Simulation summary

1. Li5CrF8 (Cmmm): r2SCAN+U nearest-neighbour bond length d(Cr–F) 1.90 Å, nearest-neighbour bond length d(Li–F) 1.92 Å
2. TiRuRhAl (F-43m): PBEsol lowest zone-centre optic mode frequency (negative when imaginary) 236.4 cm^-1
3. Sr5(BO3)3Cl (C222_1): r2SCAN (remark: signs depend on the cell's orientation) frequency-doubling coefficient d14 -0.54 pm/V
4. Ba2CuGe2Si (Fmmm): r2SCAN solar absorptance at zero transmittance 58 %, visible light transmittance of a 10 nm film 32 %, bandwidth of hyperbolic dispersion 0.00 eV, mean interband ε″ (800–2500 nm) 17
5. MgCu2Ge (Cmcm): r2SCAN nearest-neighbour bond length d(Cu–Ge) 2.42 Å, nearest-neighbour bond length d(Mg–Ge) 2.68 Å
6. Y3Ag2Sn (Cmmm): r2SCAN ε″ (interband, 0.5 eV) 46, ε″ (interband, 0.75 eV) 26, ε″ (interband, 1 eV) 16, ε″ (interband, 1.25 eV) 16, ε″ (interband, 1.5 eV) 17, ε″ (interband, 2 eV) 15
7. CuMgSi2O6 (C2/c): r2SCAN+U Mg quadrupolar coupling constant C_Q (absolute value) 17.4 MHz, highest-frequency Mg NQR line 5.23 MHz, Si-site V_zz -3.73 ×10²¹ V/m², Si quadrupolar asymmetry parameter η_Q 0.43
8. CrTiO4 (C2/m): r2SCAN + SOC magneto-crystalline anisotropy energy density K_MCA 0.20 MJ/m³, magnetic anisotropy energy (MAE) 0.086 meV per magnetic atom, anisotropy field 1.5 T, hardness parameter κ 1.48, theoretical limit of the magnetic energy product (BH)_max 23 kJ/m³, μ₀M_spin 0.34 T
9. Rh2O3(II)-type In2O3: r2SCAN (remark: without LO-TO splitting) highest optical phonon frequency at Γ 618 cm^-1 [observed: In2O3 (cubic bixbyite, Ia-3): highest zone-centre phonon = 636.2 cm⁻¹ (single crystal, 10 K, Raman spectroscopy)]
10. RbMgPuCl6 (P-31c): r2SCAN+U magnitude of the Pu spin magnetic moment with spin-orbit coupling 4.56 Bohr magnetons, net spin moment with SOC 4.86 μB per formula unit
11. WPt3 (Pmmn), (100) surface, 9.1 Å film: MS-B86bl (remark: doubtful: it includes the strain energy of another functional's geometry) E_surf 2.11 J/m^2
12. BaPdF4 (I4/mcm), Pd 3d core level, reference: palladium, in space group 225: r2SCAN initial-state contribution to the core-level shift -0.53 eV
13. ScTiTaO6 (P42nm): r2SCAN mean polar LO phonon energy 89 meV
14. CsK2ScF6 (P2_1/c): r2SCAN V/N 19.2 Å^3/atom
15. ordered Si0.5Ge0.5 (Imm2): r2SCAN lowest zone-centre optic mode frequency (negative when imaginary) 109.8 cm^-1, directionally averaged lattice thermal conductivity κ_L at 300 K 57.82 W/m-K, Tr(κ_L)/3 at 300 K with zero isotopic mass variance 66.65 W/m-K
16. Sc2HfIr2 (P-3m1): PBEsol lowest zone-centre optic mode frequency (negative when imaginary) 122.2 cm^-1